First-principles data

r2SCAN+rVV10 run on monoclinic ZnPSeS2 (space group No. 12) finished: Pugh's ratio B/G = 1.83, speed of sound (longitudinal) = 3.90 km s⁻¹, transverse sound velocity = 2.20 km s⁻¹, v_m = 2.44 km s⁻¹, characteristic Debye temperature Θ = 264 K, glass limit of κ_lat = 0.61 W/mK
r2SCAN+rVV10 run on triclinic C14H26CoO6 (space group No. 2) finished: Pugh's ratio B/G = 2.02, speed of sound (longitudinal) = 3.77 km s⁻¹, transverse sound velocity = 2.06 km s⁻¹, v_m = 2.30 km s⁻¹, characteristic Debye temperature Θ = 340 K, glass limit of κ_lat = 1.1 W/mK
r2SCAN run on Mg2Zn3Ga2 (space group C2/m) (remark: metallic, and in good metals electrons carry most of the heat) finished: Pugh's ratio B/G = 2.61, speed of sound (longitudinal) = 4.31 km s⁻¹, transverse sound velocity = 2.17 km s⁻¹, v_m = 2.44 km s⁻¹, characteristic Debye temperature Θ = 280 K, glass limit of κ_lat = 0.72 W/mK
r2SCAN+rVV10 run on Pb4BiO4(PO4) (space group P-1) finished: Pugh's ratio B/G = 1.93, speed of sound (longitudinal) = 3.28 km s⁻¹, transverse sound velocity = 1.81 km s⁻¹, v_m = 2.02 km s⁻¹, characteristic Debye temperature Θ = 236 K, glass limit of κ_lat = 0.59 W/mK
r2SCAN run on tetragonal Sr-Ca-La-Cu compound SrCa2LaCu (space group No. 123) (remark: metallic, and in good metals electrons carry most of the heat) finished: Pugh's ratio B/G = 1.72, speed of sound (longitudinal) = 3.69 km s⁻¹, transverse sound velocity = 2.11 km s⁻¹, v_m = 2.35 km s⁻¹, characteristic Debye temperature Θ = 207 K, glass limit of κ_lat = 0.39 W/mK
r2SCAN+rVV10 run on BiAsSe3 (space group R3m) finished: Pugh's ratio B/G = 1.83, speed of sound (longitudinal) = 3.09 km s⁻¹, transverse sound velocity = 1.74 km s⁻¹, v_m = 1.93 km s⁻¹, characteristic Debye temperature Θ = 194 K, glass limit of κ_lat = 0.42 W/mK
r2SCAN run on β-lead difluoride finished: Pugh's ratio B/G = 3.13, speed of sound (longitudinal) = 3.75 km s⁻¹, transverse sound velocity = 1.77 km s⁻¹, v_m = 2.00 km s⁻¹, characteristic Debye temperature Θ = 230 K, glass limit of κ_lat = 0.61 W/mK [experimental value: longitudinal speed of sound = 3.431 km/s (fluorite, 300 K, Hill average of single-crystal elastic constants, ultrasonic pulse), transverse speed of sound = 1.7 km/s (fluorite, single crystal, 298 K, Hill average of single-crystal constants, resonance), mean speed of sound = 1.94 km/s (Debye-model mean phonon velocity), Debye temperature = 218.8 K (fluorite, 298 K, from elastic constants, from room-temperature elastic constants, Hill average, resonance)]
r2SCAN+rVV10 run on cinnabar (mercury(II) sulfide) (space group No. 154) finished: Pugh's ratio B/G = 1.72, speed of sound (longitudinal) = 2.34 km s⁻¹, transverse sound velocity = 1.34 km s⁻¹, v_m = 1.49 km s⁻¹, characteristic Debye temperature Θ = 154 K, glass limit of κ_lat = 0.34 W/mK [experimental value: longitudinal speed of sound = 2.4 km/s (cinnabar), transverse speed of sound = 1.27 km/s (cinnabar); HgS (phase not stated): Debye temperature = 152 K (calorimetric, extrapolated to 0 K)]
r2SCAN run on hexagonal Yb-Cd-Sn compound YbCdSn (space group No. 189) (remark: metallic, and in good metals electrons carry most of the heat) finished: Pugh's ratio B/G = 1.71, speed of sound (longitudinal) = 3.29 km s⁻¹, transverse sound velocity = 1.88 km s⁻¹, v_m = 2.09 km s⁻¹, characteristic Debye temperature Θ = 211 K, glass limit of κ_lat = 0.45 W/mK
r2SCAN run on tetragonal V-Cr-Al compound VCrAl (space group No. 107) finished: Pugh's ratio B/G = 1.16, speed of sound (longitudinal) = 7.09 km s⁻¹, transverse sound velocity = 4.49 km s⁻¹, v_m = 4.93 km s⁻¹, characteristic Debye temperature Θ = 610 K, glass limit of κ_lat = 1.5 W/mK
r2SCAN run on monoclinic barium tin oxide (Ba2Sn3O8) (space group No. 12) finished: Pugh's ratio B/G = 2.86, speed of sound (longitudinal) = 5.11 km s⁻¹, transverse sound velocity = 2.49 km s⁻¹, v_m = 2.80 km s⁻¹, characteristic Debye temperature Θ = 329 K, glass limit of κ_lat = 0.88 W/mK
r2SCAN+rVV10 run on tetragonal Sn4AsSe3 (space group No. 139) (remark: metallic, and in good metals electrons carry most of the heat) finished: Pugh's ratio B/G = 2.24, speed of sound (longitudinal) = 3.88 km s⁻¹, transverse sound velocity = 2.05 km s⁻¹, v_m = 2.30 km s⁻¹, characteristic Debye temperature Θ = 231 K, glass limit of κ_lat = 0.51 W/mK
r2SCAN run on kyanite (Al2SiO5) (space group P-1) finished: Pugh's ratio B/G = 1.43, speed of sound (longitudinal) = 10.1 km s⁻¹, transverse sound velocity = 6.05 km s⁻¹, v_m = 6.69 km s⁻¹, characteristic Debye temperature Θ = 952 K, glass limit of κ_lat = 2.8 W/mK [experimental value: longitudinal speed of sound = 9.211 km/s (polycrystal, 97.6% dense, ultrasonic pulse transmission), transverse speed of sound = 5.371 km/s (polycrystal, 97.6% dense, ultrasonic pulse transmission); Al2SiO5 (Pnnm): mean speed of sound = 6.204 km/s (measured elastic constants); Al2SiO5 (sillimanite, Pnma): Debye temperature = 772 K (from elastic constants)]
r2SCAN run on Pt5Te4 (space group P21/c) (remark: metallic, and in good metals electrons carry most of the heat) finished: Pugh's ratio B/G = 3.04, speed of sound (longitudinal) = 3.77 km s⁻¹, transverse sound velocity = 1.80 km s⁻¹, v_m = 2.03 km s⁻¹, characteristic Debye temperature Θ = 216 K, glass limit of κ_lat = 0.53 W/mK
r2SCAN run on tetragonal bismuth aluminum chromium oxide (BiAlCrO6) (space group No. 102) finished: Pugh's ratio B/G = 2.33, speed of sound (longitudinal) = 7.00 km s⁻¹, transverse sound velocity = 3.65 km s⁻¹, v_m = 4.09 km s⁻¹, characteristic Debye temperature Θ = 555 K, glass limit of κ_lat = 1.7 W/mK
r2SCAN+U run on cubic CsFeO2 finished: Pugh's ratio B/G = 3.72, speed of sound (longitudinal) = 4.87 km s⁻¹, transverse sound velocity = 2.17 km s⁻¹, v_m = 2.44 km s⁻¹, characteristic Debye temperature Θ = 270 K, glass limit of κ_lat = 0.71 W/mK
r2SCAN run on orthorhombic rhodium iridium zinc boride (RhIr3ZnB3) (space group No. 47) (remark: metallic, and in good metals electrons carry most of the heat) finished: Pugh's ratio B/G = 2.96, speed of sound (longitudinal) = 5.19 km s⁻¹, transverse sound velocity = 2.50 km s⁻¹, v_m = 2.81 km s⁻¹, characteristic Debye temperature Θ = 372 K, glass limit of κ_lat = 1.1 W/mK
r2SCAN+U run on MnSnWO6 (space group P-31c) finished: Pugh's ratio B/G = 2.27, speed of sound (longitudinal) = 5.37 km s⁻¹, transverse sound velocity = 2.83 km s⁻¹, v_m = 3.16 km s⁻¹, characteristic Debye temperature Θ = 410 K, glass limit of κ_lat = 1.2 W/mK
r2SCAN run on NdMoO4Br (space group P-1) finished: Pugh's ratio B/G = 2.64, speed of sound (longitudinal) = 4.12 km s⁻¹, transverse sound velocity = 2.07 km s⁻¹, v_m = 2.32 km s⁻¹, characteristic Debye temperature Θ = 259 K, glass limit of κ_lat = 0.64 W/mK
r2SCAN run on monoclinic Mg-Ag-Ga compound Mg3Ag4Ga2 (space group No. 12) (remark: metallic, and in good metals electrons carry most of the heat) finished: Pugh's ratio B/G = 3.30, speed of sound (longitudinal) = 3.89 km s⁻¹, transverse sound velocity = 1.81 km s⁻¹, v_m = 2.04 km s⁻¹, characteristic Debye temperature Θ = 232 K, glass limit of κ_lat = 0.61 W/mK
r2SCAN+rVV10 run on TaSiSe (space group P4/nmm) (remark: metallic, and in good metals electrons carry most of the heat) finished: Pugh's ratio B/G = 1.66, speed of sound (longitudinal) = 3.76 km s⁻¹, transverse sound velocity = 2.18 km s⁻¹, v_m = 2.42 km s⁻¹, characteristic Debye temperature Θ = 272 K, glass limit of κ_lat = 0.65 W/mK
r2SCAN run on tetragonal Sr-Mn-Rh-Sn compound Sr2MnRh4Sn3 (space group No. 115) (remark: metallic, and in good metals electrons carry most of the heat) finished: Pugh's ratio B/G = 3.04, speed of sound (longitudinal) = 4.30 km s⁻¹, transverse sound velocity = 2.05 km s⁻¹, v_m = 2.31 km s⁻¹, characteristic Debye temperature Θ = 247 K, glass limit of κ_lat = 0.60 W/mK
r2SCAN run on monoclinic Ag-Al compound Ag2Al (space group No. 8) (remark: metallic, and in good metals electrons carry most of the heat) finished: Pugh's ratio B/G = 2.79, speed of sound (longitudinal) = 4.42 km s⁻¹, transverse sound velocity = 2.18 km s⁻¹, v_m = 2.44 km s⁻¹, characteristic Debye temperature Θ = 285 K, glass limit of κ_lat = 0.75 W/mK
r2SCAN run on tetragonal Ni-Ga compound Ni8Ga (space group No. 139) (remark: metallic, and in good metals electrons carry most of the heat) finished: Pugh's ratio B/G = 2.22, speed of sound (longitudinal) = 6.04 km s⁻¹, transverse sound velocity = 3.21 km s⁻¹, v_m = 3.58 km s⁻¹, characteristic Debye temperature Θ = 483 K, glass limit of κ_lat = 1.4 W/mK